DFT results

Within hybrid DFT (HSE06), an aluminum interstitial in K3Al2As3 [P21/m] is found to have a (0/-1) CTL above the VBM of 1.61 eV.

Within DFT (r2SCAN), Cu4In3AlSe8 [P1] (remark: signs depend on the cell's orientation) is found to have a d31 of 0.0 pC/N, a d32 of 0.1 pC/N, a d33 of 0.0 pC/N, a d34 of 0.1 pC/N, a d35 of 2.6 pC/N and a d36 of -1.3 pC/N.

Li6UO6 [R-3m] was studied in DFT (r2SCAN) (remark: doubtful), where its harmonic mean of the directional hole effective masses equals 2.525 m_e.

LiAuSn [P63/mmc] was studied in r²SCAN, from the optical spectrum, where its Drude plasma energy ħω_p equals 6.49 eV.

YIr4Si2 [P42/mnm] was studied in DFT (r2SCAN), where its spectral reflectance R(λ) at 450 nm equals 59 %, its spectral reflectance R(λ) at 550 nm equals 52 %, its spectral reflectance R(λ) at 633 nm equals 52 % and its spectral reflectance R(λ) at 650 nm equals 52 %.

Li2Ag2Au2InAl [P-4m2] was studied in DFT (r2SCAN), where its 400–700 nm absorption cross section per volume of a sphere in water in the small-particle limit equals 21 μm²/μm³ and its 700–1350 nm absorption cross section per volume of a sphere in water in the small-particle limit equals 1.5 μm²/μm³.

UTiF7 [P21] was studied in r²SCAN+U, where its mean U Bader volume equals 15.8 Å3, its mean Ti Bader volume equals 8.1 Å3 and its mean F Bader volume equals 15.3 Å3.

Within r²SCAN+rVV10 shifted to the HSE06 gap, Rb4La3PuSe8 [R-3m] is found to have a refractive index perpendicular to the c axis at 589 nm of 2.27 and a refractive index along the c axis at 589 nm of 2.12.

Ca2RhIr3Si4 [P-4m2] was studied in DFT (r2SCAN), where its mean Bader charge on calcium atoms equals 1.43 e, its mean Bader charge on rhodium atoms equals -0.91 e, its mean Bader charge on iridium atoms equals -2.05 e and its mean Bader charge on silicon atoms equals 1.05 e.

Within r²SCAN+rVV10, C13H11N [Pc] is found to have an E above hull of 182 meV/atom, a cohesion energy of 5.21 eV/atom and a ρ of 1.29 g/cm3.

Ag3PdBr2Cl6 [C2/m] was studied in hybrid DFT (HSE06), where its computed Eg equals 0.00 eV.

Bi3O4Cl [P4/mmm] was studied in hybrid DFT (HSE06), where its computed smallest direct band-gap energy Eg,dir equals 2.54 eV, its computed Eg (with SOC) equals 1.82 eV and its computed smallest same-k valence-to-conduction gap with SOC equals 2.37 eV. When Bi3O4Cl (C2/c) is measured, the band gap is 3.16 eV (powder, optical absorption edge).

Within r²SCAN+rVV10 with HSE06 band edges, the Im-3m Nb (110)/R-3c LaAlO3 (10-14) contact (remark: this method failed a lab check: a barrier's change between two metals on one substrate) is found to have an n-type Schottky barrier height of 1.02 eV and a p-type Schottky barrier height of 4.22 eV.

Holes in CuHg2GaSe4 [I-42m] was studied in r²SCAN + spin-orbit coupling (remark: The undoped crystal's own electrons and holes change the coefficient by 10 μV/K or more up to 10¹⁹ per cm³ at 300 K, up to 10²⁰ at 600 K and up to 10²⁰ at 900 K, and the second set's often at heavier doping and lower temperature too. Those values, of which some even have their sign reversed, hang on the gap, and on giving electrons and holes the same relaxation time. r2SCAN can close a real gap), where its (PF/τ)_max (300 K) equals 12 ×10¹⁰ W/(m K² s), its (PF/τ)_max (600 K) equals 35 ×10¹⁰ W/(m K² s) and its (PF/τ)_max (900 K) equals 53 ×10¹⁰ W/(m K² s).

bismuth selenide iodide (BiSeI) [P63mc] was studied in optB86b-vdW, where its computed Eg equals 1.44 eV. Experimentally, BiSeI (Pnma) has a band gap of 1.29 eV (powder, diffuse reflectance).

crystalline Zr3Ta on amorphous ZrO2, interfacial oxygen 4.5 nm⁻² was studied in DFT (r2SCAN) (remark: a learned potential made the glass), where its work function of the separated electrode equals 3.734 eV and its work of adhesion Wad for rigid separation equals 3.653 J/m^2.